According to DFT-PBEsol, the Zn-Bi compound Zn3Bi2 (#164) has a lowest zone-centre optic mode frequency (negative when imaginary) of 37.86 cm-1.
At the r2SCAN+rVV10 level, the yttrium copper indium selenide Y2CuInSe4 (#63) shows a convex hull distance ΔE_hull of 56 meV atom⁻¹, a cohesive energy (E_coh) of 4.76 eV per atom and a crystal density of 5.58 g cm⁻³.
According to DFT-r2SCAN, KCN (Pmmn) (remark: in the model cell's axes, which needn't be the real crystal's) has an elastic stiffness coefficient c11 of 27.7 GPa, an elastic stiffness coefficient c12 of 3.8 GPa, an elastic stiffness coefficient c13 of 20.2 GPa, an elastic stiffness coefficient c33 of 40.0 GPa, an elastic stiffness coefficient c44 of 2.9 GPa and an elastic stiffness coefficient c66 of 4.6 GPa.
At the DFT-r2SCAN level, YRh5 (P6/mmm) shows a L* value of 85, an a* value of 1, a colour coordinate b* of 1 and a chroma C* of 2.
At the DFT-r2SCAN level, BeNa2I3Br (#8) shows a ΔH_f of -1.33 eV per atom.
According to DFT-r2SCAN, the Fe-Zn compound Fe3Zn4 (#176) has a (ρλ)_max (worst transport axis) of 43.0 ×10⁻¹⁶ Ω m².
According to optB88-vdW, the zirconium nitride Zr2N (#141) (remark: doubtful: it includes the strain energy of another functional's geometry) has a ΔH_f of -1.43 eV per atom.
In experiments on CuGaO2 (R-3m), the volume is 11.32 Å³/atom (diffraction). According to DFT-HSE06, alpha-CuGaO2 has an atomic volume of 11.0 Å³/atom.